First-principles data

Task: estimate the HSE06 result for Mn$_6$O$_{11}$F (Amm2, No. 38).
Answer: sizes of the largest moments within atomic spheres (Mn) 2.82 μB

Task: estimate the r²SCAN result for Zr5Ga (P4/mmm).
Answer: colour CIELAB (L*) 79, colour CIELAB (a*) 0.00, colour CIELAB (b*) 5 and colour CIELAB (C*) 5

Task: estimate the r²SCAN result for V$_6$Au (R$\bar{3}$, No. 148).
Answer: electrons per atom (filled shells, V 3d) 4.0, band centre from the Fermi level (filled shells, V 3d) -1.49 eV, electrons per atom (filled shells, Au 5d) 9.5 and band centre from the Fermi level (filled shells, Au 5d) -5.73 eV

Task: estimate the rMS-RPBEl result for K2NiF4-type La$_2$NiO$_4$ (remark: not the ground state).
Answer: net moment 0.28 μB per atom

Q: What does r²SCAN give for a (010)-oriented nickel monosilicide surface (Pmmn, No. 59) (NiSi termination above NiSi)?
A: The surface energy is 1.75 J/m².

Q: What does r²SCAN+U give for Ag6NpCl12 (R-3)?
A: The magnetisation is 0.073 T and the spin polarisation at Fermi level is 6 %.

Q: What does r²SCAN+rVV10, against HSE06's band edges give for Ge on Se's site in 2H-WSe2 (P63/mmc)?
A: The defect's acceptor level, above the valence-band top is 0.47 eV and the defect's deepest level, from the nearer band edge is 0.47 eV.

Q: What does r²SCAN give for CdSeO3 (Pnma)?
A: The static permittivity is 10.7.

Task: estimate the r²SCAN with HSE06 band edges result for a substitutional Be impurity at the B site in dolomite-type barium titanium borate (R$\bar{3}$, No. 148) (defect formation energy minimized over growth conditions) (remark: further charges may be stable; The perfect crystal gains by a distortion that a defect or a carrier set off in another calculation, so it is probably unstable at 0 K, and these numbers are for the undistorted form).
Answer: formation energy with Fermi level at valence band top (charge +1) 1.49 eV, formation energy with Fermi level at valence band top (charge 0) 2.18 eV and formation energy with Fermi level at valence band top (charge -1) 3.21 eV

Q: What does r²SCAN give for half-Heusler TiNiSn (F-43m)?
A: The bulk modulus is 137 GPa.
When it is measured, the bulk modulus is 124.9 GPa.

Q: What does r²SCAN give for Na$_2$AlSi$_3$ON$_5$ (P3$_1$, No. 144)?
A: The volume is 10.7 Å³ per atom.

Q: What does r²SCAN give for a (10$\bar{1}$2)-oriented Gd$_5$Ge$_3$C surface (P6$_3$/mcm, No. 193)?
A: The surface energy is 0.94 J/m².